DFT results

HSE06 predicts that La_Y (next to 2 Pt, 1 S and 3 Se) in Y4PtSe2S [P2/m, #10] (1 out of 16) has a substitution energy E_sub of -0.11 eV.
Experimentally, BaAgSb (P63/mmc) has a volume of 30.99 Å³/atom (diffraction). r²SCAN predicts that BaAgSb [P6_3/mmc, #194] has a mean atomic volume of 31.8 Å3/atom.
PET-OMAD-S (machine-learned potential) predicts that wurtzite-stannite Cu2ZnGeS4 [Pmn2_1, #31] has a formation energy of -0.49 eV atom⁻¹.
HSE06 gives Ge3C [P3m1, #156] (remark: doubtful: it includes the strain energy of another functional's geometry) a formation energy of 0.61 eV atom⁻¹.
r2SCAN+D4 predicts that InGaNAs [R3m] (-1% biaxial strain in the (0001) plane) has a calculated energy gap of 0.00 eV.
LAK gives Be2Hf [P6/mmm, #191] (uniaxial strain ε = +2.25% along [11-20]) a mean atomic volume of 13.5 Å3/atom.
r²SCAN gives MgGa3Al [Cmce, #64] a DOS(E_F) of 0.31 per eV per atom.
r²SCAN gives Ca2LaMg2Ge2O8(AsO4) [Ibca, #73] a mean atomic volume of 12.2 Å3/atom.